First-principles data

C17H13N (No. 15)
functional: r2SCAN+rVV10
energy above hull (E_hull): 168 meV per atom
atomization energy per atom: 5.34 eV/atom
density: 1.31 g/cm³

BiTa3(PO4)6 (No. 146)
functional: r²SCAN
energy above hull (E_hull): 0.0 meV per atom
atomization energy per atom: 5.94 eV/atom
density: 4.43 g/cm³
formation energy per atom including spin-orbit coupling: -2.554 eV/atom

LuVO4 (No. 63)
functional: r²SCAN
energy above hull (E_hull): 77 meV per atom
atomization energy per atom: 6.56 eV/atom
density: 5.61 g/cm³
lab value: LuVO4 (zircon type, I41/amd): density 6.23 g/cm³

C12H12BiCl3N2 (P-1)
functional: r2SCAN+rVV10
energy above hull (E_hull): 177 meV per atom
atomization energy per atom: 4.76 eV/atom
density: 2.29 g/cm³
formation energy per atom including spin-orbit coupling: -0.188 eV/atom

Ba2EuPaO6 (No. 14)
functional: r²SCAN
energy above hull (E_hull): 0.0 meV per atom
atomization energy per atom: 6.42 eV/atom
density: 7.31 g/cm³
formation energy per atom including spin-orbit coupling: -3.467 eV/atom

Ho2O2(SO4) (No. 15)
functional: r²SCAN
remark: 4f levels left out
energy above hull (E_hull): 0.0 meV per atom
density: 7.34 g/cm³

Na3IrO4 (Cmmm)
functional: r²SCAN
energy above hull (E_hull): 18 meV per atom
atomization energy per atom: 4.16 eV/atom
density: 5.84 g/cm³
formation energy per atom including spin-orbit coupling: -1.459 eV/atom

KLiCrCl6 (No. 5)
functional: r2SCAN+U+rVV10
energy above hull (E_hull): 116 meV per atom
density: 2.26 g/cm³

Sr2VN3 (No. 63)
functional: r²SCAN
energy above hull (E_hull): 84 meV per atom
atomization energy per atom: 5.04 eV/atom
density: 4.40 g/cm³

Sr3NiInO6 (No. 14)
functional: r2SCAN+U
energy above hull (E_hull): 0.0 meV per atom
density: 5.93 g/cm³

CsAuThSe3 (No. 63)
functional: r2SCAN+rVV10
energy above hull (E_hull): 0.0 meV per atom
atomization energy per atom: 4.67 eV/atom
density: 7.21 g/cm³
formation energy per atom including spin-orbit coupling: -1.491 eV/atom

BaMgF4 (Cmcm)
functional: r²SCAN
energy above hull (E_hull): 12 meV per atom
atomization energy per atom: 5.22 eV/atom
density: 4.63 g/cm³
lab value: BaMgF4 (orthorhombic, Cmc21): density 4.539 g/cm³ (293 K, X-ray density)

CaGe4O9 (No. 5)
functional: r²SCAN
energy above hull (E_hull): 27 meV per atom
atomization energy per atom: 5.14 eV/atom
density: 4.65 g/cm³
lab value: CaGe4O9 (hexagonal): density 4.61 g/cm³

PbTiO3 (Imma)
functional: r²SCAN
energy above hull (E_hull): 29 meV per atom
atomization energy per atom: 5.72 eV/atom
density: 8.26 g/cm³
formation energy per atom including spin-orbit coupling: -2.445 eV/atom
lab value: PbTiO3 (P4mm): formation enthalpy -2.476 eV/atom (298 K, Kubaschewski's thermochemical tables); PbTiO3 (tetragonal, P4mm): density 7.999 g/cm³ (single crystal)

defect spinel Zn2Ti3O8
functional: r²SCAN
energy above hull (E_hull): 0.0 meV per atom
atomization energy per atom: 5.88 eV/atom
density: 4.55 g/cm³
lab value: density 4.52 g/cm³ (ordered spinel, X-ray density)

BiInO3 (Pna21)
functional: r²SCAN
energy above hull (E_hull): 29 meV per atom
atomization energy per atom: 4.18 eV/atom
density: 8.73 g/cm³
formation energy per atom including spin-orbit coupling: -1.447 eV/atom

Zr2ON2 (No. 1)
functional: r²SCAN
energy above hull (E_hull): 0.0 meV per atom
atomization energy per atom: 7.16 eV/atom
density: 5.76 g/cm³

K2Ag2HfTe4 (No. 21)
functional: r2SCAN+rVV10
energy above hull (E_hull): 16 meV per atom
atomization energy per atom: 3.60 eV/atom
density: 5.50 g/cm³
formation energy per atom including spin-orbit coupling: -0.829 eV/atom

CsYP2Se7 (No. 5)
functional: r2SCAN+rVV10
energy above hull (E_hull): 37 meV per atom
atomization energy per atom: 3.67 eV/atom
density: 4.16 g/cm³

RbK2PbCl5 (No. 71)
functional: r2SCAN+rVV10
energy above hull (E_hull): 99 meV per atom
atomization energy per atom: 3.30 eV/atom
density: 2.91 g/cm³
formation energy per atom including spin-orbit coupling: -1.896 eV/atom

Li5CrI8 (No. 65)
functional: r2SCAN+U+rVV10
energy above hull (E_hull): 5 meV per atom
density: 4.48 g/cm³
formation energy per atom including spin-orbit coupling: -1.118 eV/atom

C9H14Cl3HgN (Ama2)
functional: r2SCAN+rVV10
energy above hull (E_hull): 135 meV per atom
atomization energy per atom: 4.21 eV/atom
density: 2.30 g/cm³
formation energy per atom including spin-orbit coupling: -0.221 eV/atom

C21H13ClO (No. 2)
functional: r2SCAN+rVV10
energy above hull (E_hull): 206 meV per atom
atomization energy per atom: 5.47 eV/atom
density: 1.47 g/cm³

Tl2SrCaF6 (No. 14)
functional: r²SCAN
energy above hull (E_hull): 65 meV per atom
atomization energy per atom: 4.56 eV/atom
density: 5.80 g/cm³
formation energy per atom including spin-orbit coupling: -3.194 eV/atom

NiSeO3 (No. 12)
functional: r2SCAN+U+rVV10
energy above hull (E_hull): 90 meV per atom
density: 4.77 g/cm³

NaCuHfS3 (P21/m)
functional: r²SCAN
energy above hull (E_hull): 0.0 meV per atom
atomization energy per atom: 4.77 eV/atom
density: 5.03 g/cm³
formation energy per atom including spin-orbit coupling: -1.400 eV/atom

Be3Mn4Ge3O12Se (No. 218)
functional: r2SCAN+U
energy above hull (E_hull): 0.0 meV per atom
density: 3.96 g/cm³

Fr2KCuF6 (No. 225)
functional: r²SCAN
energy above hull (E_hull): 0.0 meV per atom
density: 5.92 g/cm³
formation energy per atom including spin-orbit coupling: -2.561 eV/atom

Ca2SnSe4 (Pbam)
functional: r2SCAN+rVV10
energy above hull (E_hull): 49 meV per atom
atomization energy per atom: 4.15 eV/atom
density: 4.72 g/cm³
formation energy per atom including spin-orbit coupling: -1.473 eV/atom

Y5Ru2Zn (No. 140)
functional: r²SCAN
energy above hull (E_hull): 34 meV per atom
atomization energy per atom: 4.65 eV/atom
density: 6.06 g/cm³

Hg7P6Br4 (No. 14)
functional: r²SCAN
energy above hull (E_hull): 0.0 meV per atom
atomization energy per atom: 1.99 eV/atom
density: 7.20 g/cm³
formation energy per atom including spin-orbit coupling: -0.307 eV/atom

Lu3CuO6 (No. 2)
functional: r²SCAN
energy above hull (E_hull): 25 meV per atom
atomization energy per atom: 6.44 eV/atom
density: 9.33 g/cm³